{"compound": "Al₅CuNi₂", "space_group": "Imm2, no. 44", "method": "HSE06", "V/N [A^3/atom]": 13.3}
{"compound": "Li₂NaO₄W", "space_group": "I-42m, no. 121", "method": "PET-OMat-S (machine-learned potential)", "V/N [A^3/atom]": 12.4}
{"compound": "C₆H₁₆O₁₄", "space_group": "P-1, no. 2", "system": "8 GPa", "method": "r²SCAN+D3(BJ)", "V/N [A^3/atom]": 6.1, "expt.": "C6H16O14 (P-1) at ambient pressure: volume 7.50 Å³/atom (295 K, diffraction)"}
{"compound": "vanadium ditelluride", "space_group": "P-6m2, no. 187", "system": "+2% (0001) biaxial strain", "method": "rVV10", "V/N [A^3/atom]": 28.0, "expt.": "unstrained VTe2 (C2/m): volume 24.47 Å³/atom (diffraction)"}
{"compound": "CdGe₀.₅Si₀.₅P₂", "space_group": "I-42d, no. 122", "system": "randomly mixed alloy", "method": "r2SCAN", "V/N [A^3/atom]": 21.8}
{"compound": "AsHfPTi", "space_group": "P6₃mc, no. 186", "method": "PET-OMat-S (machine-learned potential)", "V/N [A^3/atom]": 17.6}
{"compound": "CdF₆InMo", "space_group": "P312, no. 149", "method": "r²SCAN+rVV10", "remark": "doubtful: it relaxed to a cell whose proportions differ from the given one's by over 8%", "V/N [A^3/atom]": 17.4}
{"compound": "Zr2TcIn", "space_group": "Fm-3m", "method": "r2SCAN", "V/N [A^3/atom]": 19.8}
{"compound": "MnPt₃Se₈", "space_group": "R-3m, no. 166", "method": "r²SCAN+rVV10", "V/N [A^3/atom]": 22.5}
{"compound": "Os₂UZn₂₀", "space_group": "Fd-3m, no. 227", "method": "r2SCAN", "V/N [A^3/atom]": 15.3}
{"compound": "bismuth(III) oxide", "space_group": "R3m, no. 160", "method": "r²SCAN+rVV10", "V/N [A^3/atom]": 18.3, "expt.": "Bi2O3 (P-421c): volume 16.88 Å³/atom (diffraction)"}
{"compound": "BaO₄Ru₂", "space_group": "Pmmn, no. 59", "method": "r2SCAN", "V/N [A^3/atom]": 13.7}
{"compound": "Mg3IrO5", "space_group": "Pmmm", "method": "r2SCAN", "V/N [A^3/atom]": 10.6}
{"compound": "Ga₈GeO₄Si₃", "space_group": "C2, no. 5", "system": "-3% (100) biaxial strain", "method": "PET-MAD-S 1.6 (machine-learned potential)", "V/N [A^3/atom]": 16.1}
{"compound": "Ba₂InPd₂", "space_group": "C2/c, no. 15", "method": "r2SCAN", "V/N [A^3/atom]": 28.3}
{"compound": "MgRh₃", "space_group": "Imm2, no. 44", "method": "r2SCAN", "V/N [A^3/atom]": 14.1}
{"compound": "C24H26N8", "space_group": "P-1", "method": "r²SCAN+rVV10", "V/N [A^3/atom]": 8.8}
{"compound": "Ca3Al2Cr3O12", "space_group": "Ia-3d", "method": "r²SCAN+U", "V/N [A^3/atom]": 11.3}
{"compound": "CsNaPtH2", "space_group": "R3m", "method": "LDA", "V/N [A^3/atom]": 25.2}
{"compound": "C₁₆H₁₁F₃N₂O₃", "space_group": "P-1, no. 2", "method": "r²SCAN+rVV10", "V/N [A^3/atom]": 9.7}
{"compound": "Cl₆MgSn", "space_group": "R-3, no. 148", "method": "r2SCAN", "V/N [A^3/atom]": 23.8}
{"compound": "Cs6Br3ClF2", "space_group": "C2/m", "method": "r²SCAN+rVV10", "V/N [A^3/atom]": 37.9}
{"compound": "AgZn2InS4", "space_group": "I-4", "method": "r²SCAN+rVV10", "V/N [A^3/atom]": 21.6}
{"compound": "SiY₂", "space_group": "P4/nmm, no. 129", "method": "r2SCAN", "V/N [A^3/atom]": 25.4}
{"compound": "NiAg2Mn2O6", "space_group": "R-3", "method": "r2SCAN", "remark": "not the ground state", "V/N [A^3/atom]": 11.4}
{"compound": "NaO₄Rb₂Sb", "space_group": "I-4, no. 82", "method": "B1WC", "V/N [A^3/atom]": 19.6}
{"compound": "wurtzite zinc oxide", "space_group": "P6₃mc, no. 186", "method": "vdW-DF-cx", "V/N [A^3/atom]": 11.9, "expt.": "volume 11.90 Å³/atom (293 K, diffraction)"}
{"compound": "InMg₂Ru", "space_group": "Immm, no. 71", "method": "r2SCAN", "V/N [A^3/atom]": 17.8}
{"compound": "2H-GeSi", "method": "r2SCAN", "V/N [A^3/atom]": 21.3}
{"compound": "CsVOBr3Cl", "space_group": "P1", "method": "r2SCAN", "V/N [A^3/atom]": 31.3}
{"compound": "Ag₁₄SnZn", "space_group": "Amm2, no. 38", "method": "r2SCAN", "V/N [A^3/atom]": 17.5}
{"compound": "Mo₂Tc", "space_group": "I4/mmm, no. 139", "system": "spin polarization neglected", "method": "r2SCAN", "V/N [A^3/atom]": 15.2}